Task: estimate the HISS result for BaPd(IO3)4 (space group P1) (on the r2SCAN structure).
Answer: calculated least direct gap 4.92 eV
Measurements on it find a band gap of 1.97 eV (UV-vis diffuse reflectance).

Task: estimate the r2SCAN+rVV10 result for orthorhombic ordered GeSe0.5S0.5 (space group Pmc2_1).
Answer: layer thickness between outermost nuclei 2.60 Å, layer spacing in the crystal 5.37 Å and shortest contact between layers 3.33 Å

Task: estimate the r2SCAN result for orthorhombic Sn5Pt3Ca2 (space group Pnma).
Answer: elastic constant (C11) 135 GPa, elastic constant (C12) 75.3 GPa, elastic constant (C13) 54.1 GPa, elastic constant (C22) 148 GPa, elastic constant (C23) 66.9 GPa and elastic constant (C33) 152 GPa

Q: What does r2SCAN give for hexagonal Pt3Co13 (space group P-6m2)?
A: The log moment slope with log volume is 0.50 and the hydrostatic bulk modulus is 220 GPa.

Task: estimate the RS-DDH result for tetragonal Li2Na2SSe (space group P4mm).
Answer: calculated smallest direct gap 4.328 eV

Q: What does HSE06 give for orthorhombic La2MgSr8Ba (space group Imm2)?
A: The calculated band gap is 0.00 eV.

Task: estimate the PBEsol result for triclinic CaBa2B2Te2Se4 (space group P-1).
Answer: density 4.785 g/cm³, mean distance to the nearest neighbour 2.310 Å, lattice constant a 6.914 Å, lattice constant b 7.074 Å, lattice constant c 7.516 Å and mean distance from the Te site to its first shell of neighbours 2.165 Å

Task: estimate the r2SCAN result for tetragonal Pa4LiO10 (space group I4/m).
Answer: magnetisation 0.060 T and spin polarisation at Fermi level 88 %

Q: What does DSH give for zinc-blende magnesium selenide (+3% biaxial strain in the (001) plane)?
A: The calculated band gap is 4.29 eV.
In the lab, unstrained MgSe (zincblende, F-43m) shows a band gap of 4.0 eV.

Q: What does Boltzmann equation in r2SCAN give for trigonal MnTm6Ge2S14 (space group P3) (remark: without scattering by spins)?
A: The ratio of the lattice thermal conductivity in r2SCAN at 300 K in the best direction to that in the worst is 1.32, the lattice thermal conductivity in r2SCAN at 300 K in the worst direction is 1.45 W/(m K) and the mean lattice thermal conductivity at 300 K by the Boltzmann equation in r2SCAN is 1.61 W/(m K).

Q: What does r2SCAN give for Nb4GaSiC2 (space group P-6m2)?
A: The volume is 14.2 Å³ per atom.

Q: What does r2SCAN give for TiSnGeO6 (space group P-31c) (at 300 K)?
A: The frequency below which heat is carried (50%) is 78 cm-1 and the frequency below which heat is carried (90%) is 213 cm-1.

Q: What does r2SCAN give for monoclinic HfSi2N4 (space group C2/c)?
A: The density is 6.37 g/cm³ and the cohesive energy is 6.33 eV/atom.

Task: estimate the r2SCAN+rVV10 result for rhombohedral Ba4As2I (space group R-3m).
Answer: spin polarisation at Fermi level 1 %

Task: estimate the r2SCAN result for Nb6CrRu (space group I4/mmm).
Answer: shear modulus 71.6 GPa, Young's modulus 192 GPa, Poisson ratio 0.34, density 8.89 g/cm³, hydrostatic bulk modulus 203 GPa and universal anisotropy index 0.25

Task: estimate the r2SCAN+rVV10 result for hexagonal Ba7At2Cl12 (space group P-6).
Answer: volume 31.2 Å³ per atom